{"compound": "Zn4Te3Se(100) slab", "space_group": "P-43m, No. 215", "system": "terminated by a half layer of Zn over 2 Te, from the bulk band edges", "method": "HSE06", "surface ionization potential [eV]": 5.46}
{"compound": "Ir2Sb5As", "space_group": "C2/m", "system": "(011) surface", "method": "r2SCAN", "surface energy [J/m^2]": 1.10}
{"compound": "Ta3VMo", "space_group": "C2/m, No. 12", "method": "r2SCAN", "average Bader volume per Ta atom [Å^3]": 17.5, "average Bader volume per V atom [Å^3]": 12.6, "average Bader volume per Mo atom [Å^3]": 18.6}
{"compound": "Sc2Zn2In", "space_group": "P4/mbm", "method": "r2SCAN", "absolute value of the nuclear quadrupole coupling constant of zinc [MHz]": 9.82, "highest nuclear quadrupole resonance frequency of zinc [MHz]": 2.93, "zz component of the In electric-field-gradient tensor in its principal axis system [×10²¹ V/m²]": 6.38, "quadrupole asymmetry parameter for indium": 0.00, "absolute value of the nuclear quadrupole coupling constant of indium [MHz]": 119, "highest nuclear quadrupole resonance frequency of indium [MHz]": 19.8}
{"compound": "Ta2Co/GaP (001) stack", "method": "r²SCAN with HSE06 band edges", "remark": "this method failed its lab check", "n-SBH [eV]": 1.07, "p-SBH [eV]": 1.16}
{"compound": "SrPb2MnCl8", "space_group": "P2/m, No. 10", "method": "r²SCAN+U+rVV10", "NN Mn–Cl separation [Å]": 2.55, "NN Sr–Cl separation [Å]": 2.86, "NN Pb–Cl separation [Å]": 2.87}
{"compound": "NaIn7Nb8F48", "space_group": "R-3, No. 148", "method": "r2SCAN", "magnetic moment [μB/atom]": 0.00}
{"compound": "ReIr", "space_group": "P-6m2", "method": "r2SCAN", "atomic volume [Å3/atom]": 14.3}
{"compound": "amorphous arsenic-selenium (36 at.% As and 64 at.% Se)", "method": "r²SCAN+rVV10", "remark": "a learned potential made the glass", "mass density [g cm⁻³]": 4.37}
{"compound": "Ca4BiS2Br", "space_group": "I4/mmm, No. 139", "method": "MACE-MPA-0 (machine-learned potential)", "ΔEf [eV/atom]": -1.66}
{"compound": "MnTi5Te10", "space_group": "P-1, No. 2", "method": "r²SCAN+rVV10", "plasma frequency [eV]": 2.04, "root mean square (RMS) electron velocity on the Fermi surface [×10⁵ m/s]": 2.87, "ρ·λ [×10⁻¹⁶ Ω m²]": 38.6, "plasma frequency along the direction where it is lowest [eV]": 0.99, "largest principal plasma frequency [eV]": 2.41, "ρ × λ (best axis) [×10⁻¹⁶ Ω m²]": 28.4}
{"compound": "Rb2CdCl4", "space_group": "I4/mmm, No. 139", "system": "holes", "method": "HSE06 + spin-orbit coupling", "thermoelectric power (TEP) at room temperature with doping of 1e+18 per cubic centimetre [uV/K]": 604, "thermoelectric power (TEP) at room temperature with doping of 1e+19 per cubic centimetre [uV/K]": 408, "thermoelectric power (TEP) at room temperature with doping of 1e+20 per cubic centimetre [uV/K]": 235, "thermoelectric power (TEP) at room temperature with doping of 1e+21 per cubic centimetre [uV/K]": 138}
{"compound": "Mg6PdPt2", "space_group": "P-3m1, No. 164", "method": "r2SCAN", "reflectivity (450 nm) [%]": 58, "reflectivity (550 nm) [%]": 56, "reflectivity (633 nm) [%]": 65, "reflectivity (650 nm) [%]": 68}
{"compound": "amorphous Al2HfO5", "system": "Zr_Al, site mean, Fermi energy at the valence band edge Ev, reference phases: hexagonal ω zirconium and face-centred cubic aluminum", "method": "r2SCAN", "remark": "the same calculation in HSE06 failed its lab check; a learned potential made the glass", "formation energy of the +1 charge state [eV]": -2.72, "formation energy of the 0 charge state [eV]": 1.11, "formation energy of the -1 charge state [eV]": 5.19}
{"compound": "RbTlSnF6", "space_group": "P-31c, No. 163", "method": "r2SCAN", "computed band gap Eg [eV]": 4.47}
{"compound": "Li5CoN2Br", "space_group": "P4/mmm", "method": "r2SCAN", "separation of the two highest valence bands in the VBM spin channel [eV]": 0.00}
{"compound": "MgAu4Ga", "space_group": "Cmmm, No. 65", "method": "r2SCAN", "occupation n_5d per Au atom": 9.7, "DOS-weighted average of E − EF over occupied Au 5d states [eV]": -4.74, "occupation n_4s per Ga atom": 1.4, "DOS-weighted average of E − EF over occupied Ga 4s states [eV]": -6.67, "occupation n_4p per Ga atom": 2.6, "DOS-weighted average of E − EF over occupied Ga 4p states [eV]": -4.16}
{"compound": "C12H12Se4", "space_group": "C2/m", "system": "at 4.5 GPa", "method": "r²SCAN+D3(BJ)", "atomic volume [Å3/atom]": 9.7}
{"compound": "CsTeF5", "space_group": "Pnma, No. 62", "system": "holes", "method": "HSE06 + spin-orbit coupling", "remark": "The holes are so heavy that they may hop rather than move in bands, which the calculation assumes", "thermoelectric power (TEP) at 600 K with doping of 1e+18 per cubic centimetre [uV/K]": 816, "thermoelectric power (TEP) at 600 K with doping of 1e+19 per cubic centimetre [uV/K]": 618, "thermoelectric power (TEP) at 600 K with doping of 1e+20 per cubic centimetre [uV/K]": 419, "thermoelectric power (TEP) at 600 K with doping of 1e+21 per cubic centimetre [uV/K]": 219}
{"compound": "NiGe", "space_group": "P4/nmm, No. 129", "method": "RPA@r²SCAN", "ΔEf [eV/atom]": -0.14}
{"compound": "Ag6GeO4(SO4)", "space_group": "I4_1/amd, No. 141", "system": "temperature: 300 K", "method": "r2SCAN", "frequency below which phonons contribute 50% of κL in 100 nm grains [cm⁻¹]": 40}
{"compound": "Ba2Zn(BO3)2", "space_group": "R-3m, No. 166", "method": "r²SCAN + spin-orbit coupling", "hole-band spin splitting [meV]": 0.00, "α (VB spin splitting) [eV Å]": 0.00, "SOC-induced conduction-band spin splitting [meV]": 0.00, "spin-splitting parameter α of the conduction band [eV Å]": 0.00}
{"compound": "Co6PtGe4", "space_group": "P3m1, No. 156", "system": "biaxial ε∥ = +1.5%, (0001) plane", "method": "PET-OMat-S (machine-learned potential)", "atomic volume [Å3/atom]": 13.4}
{"compound": "La3RhIn2Al3", "space_group": "P-62m, No. 189", "method": "r2SCAN", "N(EF) [per eV per atom]": 0.60}
{"compound": "Rb5GeP3(101) slab", "space_group": "Pnma, No. 62", "system": "terminated by RbP over 2 Rb, from the bulk band edges", "method": "HSE06", "E_vac − E_CBM [eV]": 1.43}
{"compound": "La4GeSb2Te", "space_group": "P2/m, No. 10", "method": "HSE06", "computed band gap in the presence of spin-orbit coupling [eV]": 0.00}
{"compound": "Bi2AsS2", "space_group": "C2/m, No. 12", "system": "Br_S, most favourable growth environment for this defect, position 4i, (x, y, z) = (0.47, 0, 0.76)", "method": "r²SCAN+rVV10 with HSE06 band edges", "ΔHf (EF = E_VBM + Eg/2) [eV]": 0.27}
{"compound": "orthorhombic BaMgF4 (010) with a cubic Ba2MgWO6 (110) overlayer", "method": "r²SCAN+rVV10", "W_sep [J/m^2]": 0.78, "minimum distance across the interface d_min [Å]": 2.53, "interfacial dipole shift [eV]": 0.35}
{"compound": "LaAlO3", "space_group": "Imma, No. 74", "method": "HSE06", "computed smallest direct gap [eV]": 5.312, "measured": "LaAlO3 (R-3c): band gap 5.6 eV (single crystal, optical measurement)"}
{"compound": "RuMo2Se4", "space_group": "P-1", "method": "r2SCAN", "average Bader volume per Ru atom [Å^3]": 14.7, "average Bader volume per Mo atom [Å^3]": 13.5, "average Bader volume per Se atom [Å^3]": 27.6}
{"compound": "LaHfN2", "space_group": "R-3m, No. 166", "method": "r2SCAN", "ε2^inter(0.5 eV)": 0.51, "ε2^inter(0.75 eV)": 25, "ε2^inter(1 eV)": 14, "ε2^inter(1.25 eV)": 6.4, "ε2^inter(1.5 eV)": 3.7, "ε2^inter(2 eV)": 1.5}
{"compound": "Sr6ZrO8", "space_group": "Fm-3m, No. 225", "method": "r2SCAN", "per-axis rms displacement of Sr atoms from equilibrium at 0 K [Å]": 0.040, "per-axis rms displacement of Zr atoms from equilibrium at 0 K [Å]": 0.033, "per-axis rms displacement of O atoms from equilibrium at 0 K [Å]": 0.058}